First-principles data

Q: What does r2SCAN give for lanthanum phosphate in No. 63 (for T = 300 K)?
A: The lattice component of thermal conductivity (κl) is 7.4 W m⁻¹ K⁻¹, the isotopically pure lattice thermal conductivity is 7.5 W m⁻¹ K⁻¹, the lattice thermal conductivity at a grain size of 100 nm is 5.4 W m⁻¹ K⁻¹, the lattice component of thermal diffusivity is 3.7 mm²/s, the heat capacity at constant volume (Cv) is 2.02 MJ/(m³ K) and the Cv-weighted anharmonic phonon linewidth as % of frequency is 1.6.
Experiment gives LaPO4 (P21/c) a thermal conductivity of 3.61 W/(m K) (polycrystal, 298 K, from thermal diffusivity).

Q: What does r2SCAN give for BaCaGaGeN in P21/m?
A: The optical dielectric constant (real part, 633 nm) is 11 and the optical dielectric constant (imaginary part, 633 nm) is 8.4.

Task: estimate the SCAN result for Na₂Ca₂SbBi in No. 99 (remark: doubtful).
Answer: hole effective mass (harmonic mean over directions) 1.288 m0

Q: What does r2SCAN+rVV10 give for amorphous Zr50Bi28Ti22 oxide (remark: a learned potential made the glass)?
A: The harmonic heat capacity at 500 K is 0.445 J g⁻¹ K⁻¹ and the harmonic heat capacity at 600 K is 0.459 J g⁻¹ K⁻¹.